TiBr2 (P-3m1): calculated and measured properties

### Lattice constant a
| source | value | notes |
|---|---|---|
| expt. | 3.629 Å | CdI2 type |
| expt. | 3.63 Å | - |
| HSEsol | 3.806 Å | calculated |
| HSE06 | 3.892 Å | calculated |
| r2SCAN | 3.83 Å | calculated |
| r²SCANh | 3.876 Å | calculated |
| PBE+D3(BJ) | 3.45 Å | calculated |
| r²SCAN+U+rVV10 | 3.894 Å | calculated |
| PBE0 | 3.892 Å | calculated |
| r²SCAN+rVV10 | 3.786 Å | calculated |
| rev-vdW-DF2 | 3.608 Å | calculated |
| BEEF-vdW | 3.856 Å | calculated |
| LDA | 3.38 Å | calculated |
| vdW-DF3-opt2 | 3.583 Å | calculated |
| optB86b-vdW | 3.603 Å | calculated |
| r²SCAN+D4 | 3.808 Å | calculated |

### Density
| source | value | notes |
|---|---|---|
| expt. | 4.66 g/cm³ | CdI2 type, X-ray diffraction |
| r²SCANh | 4.07 g/cm³ | calculated |
| r²SCAN+rVV10 | 4.43 g/cm³ | calculated |
| PBE+D3(BJ) | 5.084 g/cm³ | calculated |
| r²SCAN+U+rVV10 | 4.23 g/cm³ | calculated |

### Lattice constant c
| source | value | notes |
|---|---|---|
| expt. | 6.492 Å | CdI2 type |
| expt. | 6.49 Å | - |
| rev-vdW-DF2 | 6.49 Å | calculated |
| PBE+D3(BJ) | 6.567 Å | calculated |
| r2SCAN | 6.531 Å | calculated |
| PBE0 | 7.13 Å | calculated |
| r²SCAN+rVV10 | 6.273 Å | calculated |
| LAK | 6.27 Å | calculated |
| vdW-DF3-opt2 | 6.452 Å | calculated |
| r²SCAN+U+rVV10 | 6.214 Å | calculated |
| HSE06 | 7.114 Å | calculated |
| r²SCAN+D4 | 6.361 Å | calculated |
| vdW-DF-cx | 6.53 Å | calculated |
| HSE06+D3 | 6.088 Å | calculated |
| LDA | 6.525 Å | calculated |
| vdW-DF2 | 6.411 Å | calculated |

### Formation energy
| source | value | notes |
|---|---|---|
| expt. | -95 kcal/mol, or -1.37 eV/atom | formation enthalpy, 298 K |
| r²SCAN+rVV10 | -1.365 eV/atom | calculated |
| r²SCAN+D3 | -1.35 eV/atom | calculated |
| r²SCAN+D4 | -1.378 eV/atom | calculated |
| LAK | -1.367 eV/atom | calculated |
| PBE | -1.088 eV/atom | calculated |
| LDA | -1.13 eV/atom | calculated |
| BEEF-vdW, with its ensemble's spread | -1.104 eV/atom | calculated |
| r²SCAN+U+rVV10 | -1.466 eV/atom | calculated |
| SCAN | -1.358 eV/atom | calculated |
| r2SCAN | -1.384 eV/atom | calculated |
| optB86b-vdW | -1.11 eV/atom | calculated |
| vdW-DF2 | -1.157 eV/atom | calculated |
| MS2 | -1.306 eV/atom | calculated |
| HSE06 | -1.501 eV/atom | calculated |